Computed values

When BeCdSSe (P3m1, #156) (-3.6% biaxial (0001) strain at constant perpendicular cell length) is calculated with GGA-PBEsol, the energy relative to the unstrained cell is 23.97 meV/atom and the mean in-plane stress, positive in tension is -5.378 GPa.

When hexagonal molybdenum monophosphide (+4.5% biaxial (10-10) strain at constant perpendicular cell length) is calculated with PET-OMat-S (machine-learned potential), the lowest optical phonon at the zone centre (negative if imaginary) is 276.9 cm⁻¹.

When Ir5Zn2B2As (P4/mbm, #127) is calculated with a learned potential, quasi-harmonic to first order, on a structure that the potential relaxed and DFT didn't, the thermal expansion along c at 300 K by a learned potential is 14.3 10⁻⁶/K.

When 1T-TiS2 (P-3m1) is calculated with r²SCAN+rVV10, the volume is 19.3 Å³ per atom. Measurements on it find a volume of 19.14 Å³/atom (diffraction).